DFT results

Compound & Space group & Case & expt. & Theory & Remark & Result \\
\hline
beta-cristobalite SiO2 & I-42d, no. 122 & - & SiO2 (P3221): linear thermal expansion coefficient = 7.5 10⁻⁶/K (along c, 298.15 K, fit to critically evaluated published measurements); SiO2 (amorphous, fused silica): linear thermal expansion coefficient = 0.55 10⁻⁶/K (mean); SiO2 (quartz, P3121): linear thermal expansion coefficient = 14 10⁻⁶/K (in the basal plane, typical value) & GGA-PBEsol & doubtful & αV/3 (300 K) 11.52 ppm/°C; linear thermal expansivity normal to the c-axis at room temperature 17.81 ppm/°C; c-axis coefficient of thermal expansion (CTE) at room temperature -1.055 ppm/°C \\
Br1 Ca1 Cu1 O1 & R-3m, no. 166 & - & - & r²SCAN & - & mean atomic volume 21 A^3/atom \\
BaSb2Te5 & P4/mmm & - & - & r²SCAN & - & photon-energy span of the optically clear window above the lowest-lying plasmon mode 0.53 eV; width of the spectral range with hyperbolic behavior 0.00 eV; CIELAB chroma 2; perceptual lightness L* 96; a* (redness/greenness) -1; CIE 1976 colour parameter b* 2 \\
La1 O1 P1 Re1 & P4/nmm, no. 129 & - & - & r²SCAN & - & ΔEf -2.0 eV atom⁻¹ \\
Ga3AlP3As & Cm & -1.5% biaxial strain in the (010) plane & - & GGA-PBEsol & doubtful: the result may have an error that comes from the set-up or the analysis & harmonic mean of the directional hole effective masses 0.236 m0 \\
Mg2ThSiN4 & I-42m & - & - & HSE06 & - & theoretical smallest direct gap 3.78 eV \\
ilmenite-type ZnSnO3 & - & - & - & r²SCAN & - & density ρ 6.76 g/cm^3; energy relative to the most stable decomposition products 55 meV/atom; crystal binding energy relative to isolated atoms 4.37 eV atom⁻¹ \\
Lu2 O8 Se1 Zr1 & I-4, no. 82 & - & - & r²SCAN & - & net magnetization 0.0 Bohr magnetons per atom \\
In1 N3 Sc2 & I4/mmm, no. 139 & - & - & GGA-PBEsol & - & density ρ 5.871 g/cm^3; avg. NN distance rNN 2.213 Å; lattice parameter a 3.196 Å; lattice parameter c 13.67 Å; ⟨d⟩ from the In site to its 6 NNs 2.289 Å \\
Ag1 Bi1 Te2 & R-3m, no. 166 & - & Ag1 Bi1 Te2 (rocksalt (B1), Fm-3m): band gap = 0.3 eV & rev-vdW-DF2 & - & theoretical Eg 0.0 eV \\
SiH & P-3m1 & sheet, 2 layers & - & rev-vdW-DF2 & - & cleavage energy Ecl 0.2 J/m² \\
Al1 Fe2 In1 Sc4 & Pmmm, no. 47 & - & - & PW91 & - & ΔEf -0.3 eV atom⁻¹ \\
cubic Na2S & - & (110) plane strained biaxially by -3% & unstrained Na2S (Fm-3m): density = 1.856 g/cm³ (293 K) & GGA-PBEsol & - & density ρ 1.969 g/cm^3; avg. NN distance rNN 2.746 Å; distance from sulfur to the closest atom in its first coordination shell 2.746 Å; longest S–X distance (X = first-shell neighbor) 2.808 Å; strain along the (110) plane normal 2.044 % \\
Al2 Mn1 Pt1 & I4/mmm, no. 139 & - & - & r²SCAN & - & density ρ 8.97 g/cm^3; crystal binding energy relative to isolated atoms 4.72 eV atom⁻¹; DOS(EF) 0.558 per eV per atom \\
Ga2 N1 P1 & R3m, no. 160 & - & - & PET-OMAD-S (machine-learned potential) & without LO-TO splitting & highest-frequency Γ mode without LO–TO splitting 561 cm⁻¹ \\
Au3 Hf2 Pd3 & Pmm2, no. 25 & - & - & GGA-PBE & - & ΔEf -0.7 eV atom⁻¹ \\
La3 N3 O1 Th1 & Pm-3m, no. 221 & - & - & r²SCAN & - & density ρ 8.25 g/cm^3; crystal binding energy relative to isolated atoms 6.38 eV atom⁻¹; DOS(EF) 0.29 per eV per atom \\
Ag1 Ba1 Sb1 & P6_3/mmc, no. 194 & - & - & r2SCAN+rVV10 & - & total (electronic + ionic) dielectric constant 20 \\
Cu1 Zr1 & P4/nmm, no. 129 & - & - & rev-vdW-DF2 & - & average DOS within approximately ±0.2 eV of the Fermi level 0.599 states/eV per atom; average Fermi velocity 4.877 10⁵ m/s \\
B1 Mn1 W1 & Pnma, no. 62 & - & - & r²SCAN & - & density ρ 12.99 g/cm^3; crystal binding energy relative to isolated atoms 6.15 eV atom⁻¹; DOS(EF) 0.303 per eV per atom \\
Rh1 S4 Sb1 & I4_1md, no. 109 & - & - & r²SCAN & - & ΔEf -0.1 eV atom⁻¹ \\
β-Li3Sb & - & - & - & PBEsol+D3 & - & harmonic mean of the directional hole effective masses 0.267 m0 \\
Bi2 K2 Pd1 & Cmcm, no. 63 & - & - & r²SCAN & - & net magnetization 0.0 Bohr magnetons per atom \\
K1 Li1 S1 & P4/nmm, no. 129 & - & - & SCAN & - & mean atomic volume 21 A^3/atom \\
Ti2V & P63/mmc & - & - & GGA-PBEsol & - & density ρ 5.29 g/cm^3; DOS(EF) 1.51 per eV per atom \\
Lu4 Nb3 O16 V1 & P1, no. 1 & - & - & r2SCAN+rVV10 & - & ΔEf -3.4 eV atom⁻¹ \\
RhHg2 & P4/mmm & - & volume = 20.70 Å³/atom (diffraction) & r²SCAN & - & mean atomic volume 21 A^3/atom \\
Y2Cu2SeS3 & P-1 & gap: HSE06, wavelength: 589, thickness: 500 & - & r2SCAN+D4 with independent particles and HSE06's gap & - & ε∞ (IPA) 8.14 \\
Bi2 Co1 Ir1 Zr2 & P-4m2, no. 115 & - & - & HSE06 & - & theoretical Eg 1.1 eV \\
CaBiI & P21/m & wavelength: 633, thickness: 10 & - & r²SCAN & - & CIE 1976 colour parameter b* 26; CIELAB chroma 27; α_sol (flat surface) 45 %; luminous transmittance in daylight (10 nm film) 76 %; width of the spectral range with hyperbolic behavior 1.57 eV; reflectance difference between polarizations at 633 nm 55 points \\
RuCuTi2 & P4/mmm & - & - & GGA-PBEsol & - & mean atomic volume 14 A^3/atom \\
rock-salt SrS & Fm-3m, no. 225 & +2.4% strain applied along the [111] axis & - & LDA & - & electron band mass 0.39 m0 \\